DFT results

1. LaYIn2 in Fm-3m: r²SCAN NN La–In separation 3.34 Å, NN Y–In separation 3.34 Å
2. Mn(NH3)2F2 in C2/m: HSE06 largest sphere-integrated Mn moment magnitude 4.29 μB
3. ZnSi<sub>2</sub>C<sub>2</sub> in R-3m, no. 166: HSE06 formation enthalpy 0.12 eV per atom
4. LiHfRhGe in F-43m, no. 216: LDA Voigt-Reuss-Hill Poisson ratio ν<sub>VRH</sub> 0.301, polycrystalline longitudinal elastic wave velocity v<sub>l</sub> 5.037 km s⁻¹, isotropic aggregate V<sub>S</sub> 2.686 km s⁻¹, θ<sub>D</sub> from the mean sound velocity 368.4 K
5. SrIrO<sub>3</sub> in C2/c, no. 15: r²SCAN (remark: elastically unstable) elastic constant C<sub>11</sub> 105 GPa, elastic constant C<sub>12</sub> 73.6 GPa, elastic constant C<sub>13</sub> 69.5 GPa, elastic constant C<sub>22</sub> 125 GPa, elastic constant C<sub>23</sub> 57.5 GPa, elastic constant C<sub>33</sub> 307 GPa
6. ordered Mg<sub>0.5</sub>Cd<sub>0.25</sub>Zn<sub>0.25</sub>Se in I-42m, no. 121: r²SCAN+rVV10 (remark: without LO-TO splitting) highest Γ-point phonon frequency 296 cm^-1
7. HgIn<sub>4</sub>P<sub>4</sub>S in R3m, no. 160: HSE06 + SOC undoped conductivity σ divided by scattering time τ at 600 K 4.3e-05 ×10¹⁸ per Ω m s, undoped conductivity σ divided by scattering time τ at 900 K 0.0035 ×10¹⁸ per Ω m s
8. Rb<sub>3</sub>ZnCl<sub>6</sub> in Cmc2<sub>1</sub>, no. 36: r²SCAN+rVV10 mean atomic volume 33.5 Å^3/atom
9. zinc-blende CdSe in F-43m, +2.4% biaxial strain in the (110) plane: PBEsol (remark: doubtful: the gap is so narrow that the bands may be inverted) effective mass of electrons 0.04 m_0 [experiment: CdSe (F-43m): electron mass 0.119 m_e (film, doped, 10.5 nm, 4.2 K, cyclotron resonance)]
10. FePt<sub>3</sub>Zn<sub>2</sub> in P4/mmm, no. 123: r²SCAN NN Fe–Pt separation 2.64 Å, NN Pt–Zn separation 2.65 Å
11. MgNi<sub>4</sub>Ga<sub>3</sub> in R-3m, no. 166, at 2 GPa: r²SCAN mean density of states in a window of roughly ±0.2 eV centred on E<sub>F</sub> 0.422 states/eV per atom
12. Cs<sub>2</sub>Cu<sub>3</sub>FeF<sub>12</sub> in C2/m, no. 12: r²SCAN+U magnetization M 0.17 μB/atom
13. huntite-type YAl<sub>3</sub>(BO<sub>3</sub>)<sub>4</sub>, O vacancy defect, Wyckoff position 18f (0.03, 0.82, 0.19): HSE06 trap level E<sub>t</sub> − E<sub>v</sub> (2+/0) 4.13 eV, trap depth E<sub>c</sub> − E<sub>t</sub> (2+/0) 3.24 eV
14. CaMg6Ni6 in Immm: r²SCAN wavelength at the reflectance minimum 480 nm, reflectance at the local minimum of the reflection spectrum 44 %
15. Cu<sub>2</sub>MoO<sub>4</sub> in Fddd, no. 70, Cu vacancy defect, at the allowed chemical potentials that minimize its formation energy: r²SCAN with HSE06 band edges (remark: further charges may be stable) formation energy (charge 0, Fermi level at VBM) 0.69 eV, formation energy (charge -1, Fermi level at VBM) 1.29 eV
16. Rh<sub>2</sub>Pt<sub>3</sub>Cu<sub>3</sub> in Immm, no. 71: r²SCAN magnetization M 0.00 μB/atom
17. MgIr<sub>3</sub>Si<sub>7</sub> in R-3c, no. 167: r²SCAN average phonon frequency of the Mg atoms 160 cm^-1, average phonon frequency of the Ir atoms 147 cm^-1, average phonon frequency of the Si atoms 310 cm^-1
18. single-layer PtTe<sub>2</sub> on a PdTe<sub>2</sub> electrode: r²SCAN+rVV10 unrelaxed interfacial cleavage energy 0.435 J/m^2, interfacial separation d<sub>int</sub> 2.86 Å, contact work function 4.83 eV, vacuum level with the sheet relative to that without it -0.318 eV
19. R-3m Bi<sub>2</sub>Se<sub>3</sub>(0001) covered by Fm-3m Pt(111): r²SCAN+rVV10 shortest distance across the interface 2.41 Å, interfacial dipole 0.84 eV
20. V<sub>2</sub>WO<sub>8</sub> in Cm, no. 8: r²SCAN+rVV10 formation enthalpy -2.42 eV per atom
21. ordered W<sub>0.5</sub>Mo<sub>0.5</sub>Si<sub>2</sub> in C2/m, no. 12: r²SCAN bulk resistivity times mean free path along the axis where the product is largest 58.7 ×10⁻¹⁶ Ω m²
22. WMo<sub>2</sub>Si<sub>6</sub> in Fmmm, no. 69, (001) slab, 13.6 Å thick film: r²SCAN E<sub>surf</sub> 2.29 J/m^2
23. amorphous Ge2Sc2O7 on GaN: r²SCAN with hybrid band edges (remark: a learned potential made the glass) valence band offset (VBO, barrier for holes from GaN into Ge<sub>2</sub>Sc<sub>2</sub>O<sub>7</sub>) 1.17 eV
24. Ag<sub>2</sub>ZnIn<sub>2</sub>S<sub>5</sub> in Cm, no. 8, neutral S vacancy defect, under sulfur-rich conditions: r²SCAN+rVV10 formation energy E<sub>f</sub> 1.67 eV